DFT results

At the HSE06 level, Ag₃Te (No. 12) shows a N(E) within ~0.4 eV of EF of 0.171 states/eV per atom.

At the BEEF-vdW level, ZrTi2CdIn2 (I4/mmm) shows a N(E) within ~0.4 eV of EF of 0.963 states/eV per atom.

At the PBEsol level, Ge₄HfNb₃Pt₄ (No. 6) shows a N(E) within ~0.4 eV of EF of 0.560 states/eV per atom and a mixing energy relative to HfPtGe and NbPtGe in the Pnma structure of -1.312 meV/atom.

According to MS-PBEl, CoGaMn₂ (No. 216) (remark: doubtful: the run may have ended in a false, metastable or unconverged electronic or spin state) has a N(E) within ~0.4 eV of EF of 0.457 states/eV per atom, a DOS spin polarization near EF of 11.11 % and a maximum local spin moment of 3.579 Bohr magnetons.

At the HSE06 level, Hf₃Si₄Ta₄Ti (No. 38) (uniaxial [010] strain of -3%) shows a N(E) within ~0.4 eV of EF of 0.347 states/eV per atom.

According to r2SCAN+D3(BJ), a neutral Va_Se center (next to 2 Cu and 2 Rh) in Cu₂RhSe₄ (No. 10) (28 atoms per supercell) has a N(E) within ~0.4 eV of EF of 0.411 states/eV per atom.

At the r2SCAN level, Ni₆PtSn (No. 123) shows a N(E) within ~0.4 eV of EF of 0.959 states/eV per atom, a DOS spin polarization near EF of -47.77 % and a maximum local spin moment of 0.849 Bohr magnetons.

According to PBEsol, an Ag_Cu center in CuIn₇La₂ (No. 99) (1 of 4 replaced) has a N(E) within ~0.4 eV of EF of 0.426 states/eV per atom.

According to HSE06, a Cu_Co center (site 1 of 2) in Co₂SiY₅ (No. 69) (1 of 8 replaced) has a N(E) within ~0.4 eV of EF of 0.677 states/eV per atom.

At the LDA level, IrO2 (Pa-3) shows a N(E) within ~0.4 eV of EF of 0.592 states/eV per atom, a Voigt–Reuss–Hill shear modulus of 163.8 GPa, a Hill Young's modulus EH of 427.3 GPa, an elastic stiffness constant C11 of 543.9 GPa, an elastic stiffness constant C12 of 274.9 GPa and an elastic stiffness constant C44 of 186.8 GPa.

At the HISS level, a Cu_Ni center in NbNi₂Si₂ (No. 139) (1 of 10 replaced) shows a N(E) within ~0.4 eV of EF of 0.262 states/eV per atom.

At the r2SCAN level, HfN₂W (No. 174) shows a N(E) within ~0.4 eV of EF of 0.155 states/eV per atom.

According to N12, a neutral Va_Mn center in C₂LaMnRu (No. 119) (25 atoms per supercell) has a N(E) within ~0.4 eV of EF of 0.696 states/eV per atom, a DOS spin polarization near EF of -4.44 %, a net spin magnetic moment per cell of 0.795 Bohr magnetons and a maximum local spin moment of 0.220 Bohr magnetons.

According to optB86b-vdW, CN₆Ti₇ (No. 12) has a N(E) within ~0.4 eV of EF of 0.406 states/eV per atom.

At the PBEsol level, a La_Sr center in ordered Sr₀.₁₂₅Ca₀.₈₇₅ (No. 225) (1 of 4 replaced) shows a N(E) within ~0.4 eV of EF of 1.288 states/eV per atom.

According to vdW-DF2, HfZrIn2N4 (Imma) has a N(E) within ~0.4 eV of EF of 0.200 states/eV per atom.

At the SCAN level, W2SiGe3 (Amm2) shows a N(E) within ~0.4 eV of EF of 0.168 states/eV per atom.

At the r2SCAN+SOC level, CuAu-type NiPt shows a N(E) within ~0.4 eV of EF of 1.087 states/eV per atom, a maximum local spin moment of 0.877 Bohr magnetons and a largest absolute orbital contribution to an atom's magnetic moment of 0.071 Bohr magnetons. In experiments on Ni0.5Pt0.5 (alloy, Fm-3m), the ordered moment is 0.28 μB (for Ni, magnetic diffuse neutron scattering).

At the PBEsol level, a C_As center (site 7 of 8) in Al₃As₈B₄In (No. 8) (1 of 24 replaced) (remark: doubtful: it relaxed to a cell whose proportions differ from the given one's by over 8%) shows a N(E) within ~0.4 eV of EF of 0.100 states/eV per atom.

According to HSE06, Zr4Ti7VMo4 (I4mm) (close pair) has a N(E) within ~0.4 eV of EF of 1.095 states/eV per atom.

At the r2SCAN+SOC level, Zn substituting for Al in Sr3ZrAl2O9 (P-3m1) (1 in 4) shows a N(E) within ~0.4 eV of EF of 0.634 states/eV per atom.

According to LDA, AuCd₂In₂Ir (No. 123) has a N(E) within ~0.4 eV of EF of 0.463 states/eV per atom.

At the r2SCAN level, a neutral Si_Ti center (11-fold site) in Ge₂SiTi₅ (No. 69) (32 atoms per supercell) shows a N(E) within ~0.4 eV of EF of 0.903 states/eV per atom.

At the AM05 level, a Pd_Rh center in BaGa₄Pt₂Rh (No. 166) (1 of 4 replaced) shows a N(E) within ~0.4 eV of EF of 0.408 states/eV per atom.

According to r2SCAN-L, a neutral Va_C center (next to 5 Nb and 1 Ta) in ordered Ta₀.₅Nb₀.₅C (No. 129) (32 atoms per supercell) has a N(E) within ~0.4 eV of EF of 0.330 states/eV per atom.

At the HSEsol level, CoCu₁₀Ru (No. 6) shows a N(E) within ~0.4 eV of EF of 0.311 states/eV per atom and a DOS spin polarization near EF of -19.29 %.

At the PBEsol level, GaSe₄V (No. 30) shows a N(E) within ~0.4 eV of EF of 0.581 states/eV per atom, a Voigt–Reuss–Hill shear modulus of 30.82 GPa, a Hill Young's modulus EH of 81.72 GPa, a Hill-averaged Poisson ratio of 0.326, an aggregate compressional wave velocity VP of 4.467 km/s and a shear sound speed (polycrystalline) of 2.272 km/s.

According to LDA, CrLi₂Se₄Ti (No. 10) has a N(E) within ~0.4 eV of EF of 0.535 states/eV per atom, a DOS spin polarization near EF of 36.01 % and a maximum local spin moment of 3.036 Bohr magnetons.

According to HSE06, Ag₃Al₄Co₆Rh₃ (No. 8) has a N(E) within ~0.4 eV of EF of 0.252 states/eV per atom, a DOS spin polarization near EF of -7.21 % and a maximum local spin moment of 2.233 Bohr magnetons.

According to HSE06, ZrTaSiGe3 (Pmm2) (2 + 2 superlattice) has a N(E) within ~0.4 eV of EF of 0.387 states/eV per atom.

At the rev-vdW-DF2 level, Nb₂Re₂Se₅Te₃ (No. 156) shows a N(E) within ~0.4 eV of EF of 0.774 states/eV per atom and a DOS spin polarization near EF of 3.09 %.

According to AM05, a neutral Va_Se center in CuSeY₂ (No. 11) (32 atoms per supercell) has a N(E) within ~0.4 eV of EF of 0.750 states/eV per atom.